Calculated properties

Within r²SCAN, chalcopyrite lithium aluminum telluride is found to have a volume of 30 Å3/atom.
Within r²SCANh, orthorhombic NbVO$_{4}$ in No. 18 is found to have a volume of 11 Å3/atom.
Within r²SCAN+rVV10, C9H10O2 in P21 is found to have a volume of 9 Å3/atom. Experimentally, C9H10O2 (P21) has a volume of 9.37 Å³/atom (173 K, diffraction).
Within r²SCAN, tetragonal LaMg$_{8}$Ir$_{4}$ in No. 139 is found to have a volume of 19 Å3/atom.
Within rev-vdW-DF2, SrFe2As2 in I4/mmm is found to have a volume of 18 Å3/atom. When SrFe2As2 (I4/mmm) is measured, the volume is 19.04 Å³/atom (diffraction).
Within r²SCAN+U+rVV10, VSbO4Se in P21 is found to have a volume of 15 Å3/atom.
orthorhombic BiFe$_{2}$TaO$_{8}$ in No. 44 was studied in r²SCAN+U, where its volume equals 12 Å3/atom.
Within r²SCAN+rVV10, Rb3Nd2AcS6 in C2/m is found to have a volume of 30 Å3/atom.
Within r²SCAN+rVV10, monoclinic BaAu$_{2}$BiP in No. 11 is found to have a volume of 26 Å3/atom.
Within mBEEF, L12 NbIr$_{3}$ is found to have a volume of 14 Å3/atom. As measured, NbIr3 (Pm-3m) has a volume of 14.75 Å³/atom (diffraction).
monoclinic BaCu$_{3}$Se$_{3}$ in No. 12 was studied in r²SCAN+rVV10, where its volume equals 21 Å3/atom.
perovskite thulium cobaltite was studied in r²SCAN+U, where its volume equals 10 Å3/atom. When it is measured, the volume is 10.13 Å³/atom (diffraction).
Within r²SCAN, orthorhombic La$_{2}$ZnSnS$_{5}$ in No. 36 is found to have a volume of 23 Å3/atom.
TiMo3S6Te2 in P3m1 (-1.6% biaxial strain in the (0001) plane) was studied in r²SCAN+D3(BJ), where its volume equals 19 Å3/atom.
monoclinic SnCo$_{2}$SeS$_{2}$ in No. 12 was studied in GGA-PBEsol, where its volume equals 16 Å3/atom.
cubic YAl in No. 221 was studied in PET-OMat-S (machine-learned potential), where its volume equals 23 Å3/atom.